{"formula": "hexagonal La₂O₃", "xc": "PBE0@PBE", "computed energy band gap [eV]": 6.5, "lab value": "band gap = 5.7 eV"}
{"formula": "orthorhombic Cs₂LiAsO₄", "sg": "No. 36", "xc": "DFT-r2SCAN", "computed energy band gap [eV]": 4.8}
{"formula": "Cs₂NaGdCl₆ double perovskite", "xc": "DFT-HSE06", "computed energy band gap [eV]": 6.3}
{"formula": "LaTeCl", "sg": "P4/nmm", "case": "start: r²SCAN", "xc": "GW (G0W0@r²SCAN)", "computed energy band gap [eV]": 1.6}
{"formula": "Rb2Te", "sg": "Fm-3m", "case": "on the lattice of Rb2Se", "xc": "PBE0@PBE", "computed energy band gap [eV]": 3.7, "lab value": "unstrained Rb2Te (phase not stated): band gap = 3.3 eV"}
{"formula": "tetragonal BaAg₄Te₃", "sg": "No. 123", "xc": "DFT-HSE06", "computed energy band gap [eV]": 0.8}
{"formula": "orthorhombic Sr₂Nb₂O₇", "sg": "No. 36", "xc": "an optimally tuned hybrid with spin-orbit coupling", "computed energy band gap [eV]": 4.8, "lab value": "band gap = 3.9 eV (layered perovskite)"}
{"formula": "ZrTiP₂Cl₂", "case": "nanosheet", "xc": "DFT-PBEsol", "computed energy band gap [eV]": 1.5}
{"formula": "zinc-blende AlAs", "sg": "F-43m", "case": "+1.5% uniaxial strain along [111]", "xc": "DFT-PBE", "computed energy band gap [eV]": 1.5, "lab value": "unstrained AlAs (F-43m): band gap = 2.17 eV (indirect, approximate)"}
{"formula": "chalcopyrite LiAlTe₂", "xc": "DFT-HSE06", "computed energy band gap [eV]": 3.1}
{"formula": "cristobalite-type BAsO₄", "xc": "an optimally tuned hybrid with spin-orbit coupling", "computed energy band gap [eV]": 8.6}
{"formula": "rhombohedral Rb₂Hg(SeO₃)₂", "sg": "No. 166", "xc": "DFT-HSE06", "computed energy band gap [eV]": 3.7}
{"formula": "orthorhombic K₂MnSe₂", "sg": "No. 72", "xc": "DFT-HSE06", "computed energy band gap [eV]": 3.3}
{"formula": "tetragonal ZnSiP₂", "sg": "No. 115", "xc": "r²SCAN+rVV10", "computed energy band gap [eV]": 1.0, "lab value": "ZnSiP2 (chalcopyrite, I-42d): band gap = 2.07 eV (pseudodirect)"}
{"formula": "orthorhombic Ba₂Bi₂Se₂S₃", "sg": "No. 38", "xc": "DFT-HSE06", "computed energy band gap [eV]": 0.3}
{"formula": "zincblende GaAs", "case": "+2.4% uniaxial strain along [110], other dimensions held", "xc": "HSE06@PBE", "computed energy band gap [eV]": 1.0, "lab value": "unstrained GaAs (cubic, F-43m): band gap = 1.4 eV (298 K)"}
{"formula": "UTa2C3", "sg": "P-3m1", "xc": "DFT-r2SCAN", "computed energy band gap [eV]": 0.0}
{"formula": "cubic TaReO₆", "sg": "No. 225", "xc": "DFT-HSE06", "computed energy band gap [eV]": 1.6}
{"formula": "monoclinic Cs₂Si₂S₅", "sg": "No. 5", "xc": "DFT-HSE06", "computed energy band gap [eV]": 4.2}
{"formula": "body-centered cubic K", "xc": "DFT-PBEsol", "computed energy band gap [eV]": 0.0, "lab value": "band gap = 0 eV (a metal, no gap)"}
{"formula": "monoclinic PbAu₂O₂", "sg": "No. 15", "xc": "DFT-HSE06", "computed energy band gap [eV]": 1.4}
{"formula": "NiPtS2", "sg": "Pmmm", "xc": "DFT-HSE06", "computed energy band gap [eV]": 1.0}
{"formula": "orthorhombic V₂WMoTe₈", "sg": "No. 25", "case": "-0.75% biaxial strain in the (010) plane", "xc": "DFT-PBEsol", "computed energy band gap [eV]": 0.0}
{"formula": "rhombohedral NiCrF₆", "sg": "No. 148", "xc": "DFT-PBE", "computed energy band gap [eV]": 0.0}